compound  space group  functional  result  experiment
TaVO4  I41md  r2SCAN+U  gap slope with pressure -9.4 meV/GPa; calculated gap slope with log volume 2.19 eV; calculated least direct gap slope with log volume 1.62 eV; log moment slope with log volume 0.15; hydrostatic bulk modulus 232 GPa  -
triclinic C6H6N4O3Pb  P-1, triclinic  r2SCAN+rVV10  gap slope with pressure -52.7 meV/GPa; calculated gap slope with log volume 1.15 eV; calculated least direct gap slope with log volume 1.25 eV; hydrostatic bulk modulus 21.7 GPa  -
β-germanium disulfide  -  r2SCAN+rVV10  gap slope with pressure 25.3 meV/GPa; calculated gap slope with log volume -0.32 eV; calculated least direct gap slope with log volume -0.26 eV; hydrostatic bulk modulus 12.7 GPa  GeS2 (amorphous): bulk modulus = 13.5 GPa
PbFCl-type barium fluorochloride  -  r²SCAN  gap slope with pressure -28.5 meV/GPa; calculated gap slope with log volume 1.33 eV; calculated least direct gap slope with log volume 1.33 eV; hydrostatic bulk modulus 46.7 GPa  bulk modulus = 44 GPa (single crystal, 298 K, ultrasonic pulse echo and Brillouin scattering)